Computed values

formula	symmetry	system	method	remark	result	experimental value
Heusler YAg2In	-	-	r²SCAN+SOC	-	volume 21 Å³ per atom	volume = 20.66 Å³/atom (diffraction)
Na2CdF4	Pbam	-	r²SCAN shifted to the HSE06 gap	-	refractive index at 589 nm (along a) 1.43; refractive index at 589 nm (along b) 1.44; refractive index at 589 nm (along c) 1.45	-
LaRh3Sn2	P6/mmm	-	r2SCAN	-	volume 20 Å³ per atom	-
MgScCu2	P63/mmc	-	HISS	-	density of states within about 0.2 eV of the Fermi level 0.560 states/eV per atom	-
MnTe2	P63/mmc	-	vdW-DF2	not the ground state	lowest optical phonon at the zone centre (negative if imaginary) 17.49 cm⁻¹	-
C15 NdMg2 (111) on top of hexagonal GaN (10-10)	-	-	r²SCAN+rVV10	-	shortest distance across 2.61 Å; interface dipole -0.620 eV	-
Ca2InAlS5	Cmc21	-	r2SCAN	-	electronic permittivity 5.51; ionic permittivity 10.6; refractive index 2.35; birefringence 0.045; reflectance below the gap 0.162; electronic polarisability 27.9 Å³ per formula unit	-
YNiO3	Pnma	-	r²SCAN+DMFT at 600 K	-	magnetic ions' share of the states at the poorer edge of the gap by DMFT, taken as 0 if there is no gap or a wide band sets it 0.00 %	-
ScGaAl2N4	Cmmm	at 8 GPa	r²SCAN+rVV10	-	volume 9 Å³ per atom	-
HfMoS2Te2	P3m1	-	rVV10	-	volume 24 Å³ per atom	-
Ca2MoO4	Pbca	-	r²SCAN+U and HSE06	-	highest polar longitudinal frequency 720 cm-1	-
α-WCl6	-	[1-100]–[11-20] shear strain: +6.75%	HSE06+D3	doubtful	mean electron mass 1.36 electron masses	-
CaLa	P4/nmm	-	r2SCAN	-	shear modulus 12.5 GPa; Young's modulus 31.1 GPa; Poisson ratio 0.24; density 3.62 g/cm³; hydrostatic bulk modulus 20.1 GPa; universal anisotropy index 1.5	-
KFeBr3	Pnma	absolute temperature 300 K	r²SCAN+U+rVV10	-	frequency below which heat is carried (50%) 35 cm-1; frequency below which heat is carried (90%) 96 cm-1	-
ZrIr4Sn6	I-42m	-	r2SCAN	-	mean interband ε2 from 800 to 2500 nm 20	-
Na2GeMoN4	I-4	ε_[001] = -1.6%, uniaxial	r2SCAN	-	lattice constant a 5.263 Å; lattice constant c 8.125 Å; density 3.992 g/cm³; mean distance to the nearest neighbour 2.000 Å; shortest distance from Ge to its first shell of neighbours 1.842 Å; longest distance from Ge to its first shell of neighbours 1.842 Å	-
Au(AsF6)F	Imma	-	r2SCAN	-	electron mass (along a) 1.5 m_e; electron mass (along b) 11 m_e; electron mass (along c) 33 m_e	-
CsOsIrP2	I-4m2	-	r2SCAN	-	nearest neighbours (Ir–P) 2.33 Å; nearest neighbours (Os–P) 2.33 Å; nearest neighbours (Cs–P) 3.68 Å	-
IrNb4S8	P63/mmc	-	r2SCAN	-	colour CIELAB (L*) 69; colour CIELAB (a*) -3; colour CIELAB (b*) 1; colour CIELAB (C*) 3	-
GaAs/HgxZn1−xS (x = 0.5) on GaAs(110)	-	-	HSE06 + SOC	this method failed a lab check: barrier for electrons	electron barrier from the first layer into the second -0.752 eV	-
Sc3GeTe2	C2/c	-	r2SCAN	-	mean Bader basin volume (Sc) 12.2 Å³; mean Bader basin volume (Ge) 33.2 Å³; mean Bader basin volume (Te) 37.2 Å³	-
Ba3Au4	R-3	neutral v_Au (site 2 of 3), 28-atom simulation cell	r2SCAN	-	mean outward shift of the defect site's first shell of neighbours 0.055 Å; largest shift of a host atom 0.234 Å	-
Hf8Sb2As	C2/m	-	r2SCAN	-	electrons per atom (filled shells, As 4s) 1.5; band centre from the Fermi level (filled shells, As 4s) -11.85 eV; electrons per atom (filled shells, As 4p) 3.8; band centre from the Fermi level (filled shells, As 4p) -3.88 eV	-
BaMgAu2Sn	I-4m2	-	r2SCAN	-	wavelength (dip in reflectance) 470 nm; reflectance (dip in reflectance) 50 %	-
Mn3Cr3Ti2O16	P1	-	r²SCAN+U shifted to the HSE06 gap	-	calculated onset above band gap 0.09 eV; onset of direct absorption at 10 per μm 2.65 eV; direct absorption at 589 nm 0.00 per μm; efficiency of an ideal solar cell 0.5 μm thick by direct absorption 16.5 %	-
Cu2Mg3Si4O14	C2/c	-	r2SCAN	-	electrons per atom (filled shells, Cu 3d) 9.0; band centre from the valence band top (filled shells, Cu 3d) -2.83 eV; electrons per atom (filled shells, Si 3p) 0.9; band centre from the valence band top (filled shells, Si 3p) -5.04 eV; electrons per atom (filled shells, O 2p) 5.2; band centre from the valence band top (filled shells, O 2p) -3.25 eV	-
pyrochlore Ca2Nb2O7 (110) on top of cubic GaSb (110)	-	-	r²SCAN+rVV10	-	work of separation 0.383 J/m²; shortest distance across 1.94 Å	-
Fe2VS3	P21/m	-	r²SCAN+rVV10	-	net moment 0.0 μB per atom	-
PdAuSn	I4mm	-	SevenNet-0 (machine-learned potential)	-	lowest optical phonon at the zone centre (negative if imaginary) 68.46 cm⁻¹	-
beta-NbPd3	Pmmn	-	r2SCAN	-	resistivity times mean free path along worst axis 66.2 ×10⁻¹⁶ Ω m²	-
Pd3Pt2Zn2	C2/m	-	r2SCAN	-	unscreened plasma energy of free electrons 4.43 eV; least unscreened plasma energy over polarisations 3.87 eV; plasmonic quality −ε1/ε2 at 633 nm 0.42; sunlight absorbed by an opaque piece 33 %; daylight through a 10 nm film 23 %; width of hyperbolic range 0.00 eV	-
V6WFe5	Immm	-	r2SCAN	-	volume 13 Å³ per atom	-